Nb3V (space group Fm-3m) by GGA-PBEsol => mean linear thermal expansion coefficient at 300 K 7.728 10⁻⁶/K, mean Grüneisen parameter at 300 K 1.683, heat capacity at constant pressure at 300 K 100.12 J/(mol K), entropy at 298.15 K 137.64 J/(mol K)
ordered Mg0.25Zn0.75Te (space group P-43m) by GGA-PBEsol => mean linear thermal expansion coefficient at 300 K 6.921 10⁻⁶/K, mean Grüneisen parameter at 300 K 0.719, heat capacity at constant pressure at 300 K 47.96 J/(mol K), entropy at 298.15 K 81.02 J/(mol K)
ordered MgTe0.25Se0.75 (space group Cm) by PET-OMAD-S (machine-learned potential) => mean linear thermal expansion coefficient at 300 K 3.101 10⁻⁶/K, mean Grüneisen parameter at 300 K 0.289, heat capacity at constant pressure at 300 K 46.44 J/(mol K), entropy at 298.15 K 71.18 J/(mol K)
ClNa by GGA-PBEsol => mean linear thermal expansion coefficient at 300 K 38.09 10⁻⁶/K, mean Grüneisen parameter at 300 K 1.642, heat capacity at constant pressure at 300 K 50.52 J/(mol K), entropy at 298.15 K 72.10 J/(mol K) [experiment: linear thermal expansion coefficient 40 10⁻⁶/K (halite, 273 to 373 K), Grüneisen parameter 1.59 (3-layer polytype, from measured expansion and compressibility, Cv taken as 3R), heat capacity 12 cal/(mol K) (298 K), standard entropy 72.13 J/(mol K) (halite, 298 K)]
AsF6Li (space group R-3) by GGA-PBEsol (remark: doubtful) => mean linear thermal expansion coefficient at 300 K 53.13 10⁻⁶/K, thermal expansion coefficient across the c axis at 300 K 67.24 10⁻⁶/K, thermal expansion coefficient along the c axis at 300 K 24.90 10⁻⁶/K, mean Grüneisen parameter at 300 K 0.979, heat capacity at constant pressure at 300 K 164.16 J/(mol K), entropy at 298.15 K 178.72 J/(mol K) [experiment: heat capacity 162.5 J/(mol K) (298.15 K, adiabatic calorimetry), standard entropy 173.4 J/(mol K) (298.15 K, adiabatic calorimetry)]
Be2TeS (space group P-4m2) by GGA-PBEsol => mean linear thermal expansion coefficient at 300 K 7.361 10⁻⁶/K, mean Grüneisen parameter at 300 K 0.900, heat capacity at constant pressure at 300 K 79.20 J/(mol K), entropy at 298.15 K 84.68 J/(mol K)
wulfenite (PbMoO4) (space group I41/a) by PET-OMAD-S (machine-learned potential) => mean linear thermal expansion coefficient at 300 K 16.31 10⁻⁶/K, mean Grüneisen parameter at 300 K 1.512, heat capacity at constant pressure at 300 K 121.50 J/(mol K), entropy at 298.15 K 162.96 J/(mol K) [experiment: linear thermal expansion coefficient 18.7 10⁻⁶/K (powder, 298 to 1173 K, high-temperature X-ray diffraction), Grüneisen parameter 1.393 (298 K, Hill average from single-crystal elastic constants, ultrasonic pulse), heat capacity 119 J/(mol K) (298.15 K, adiabatic calorimetry), standard entropy 166.1 J/(mol K) (298.15 K, evaluated compilation)]
Ti (space group Fm-3m) by GGA-PBEsol => mean linear thermal expansion coefficient at 300 K 8.058 10⁻⁶/K, mean Grüneisen parameter at 300 K 1.113, heat capacity at constant pressure at 300 K 25.05 J/(mol K), entropy at 298.15 K 34.77 J/(mol K) [experiment: Ti (P63/mmc): linear thermal expansion coefficient 8.3 10⁻⁶/K (293 K, selected literature value), Grüneisen parameter 1.09 (zero-pressure value), standard entropy 30.29 J/(mol K) (298 K); Ti (phase not stated): heat capacity 25 J/(mol K) (293 K, listed as c_v)]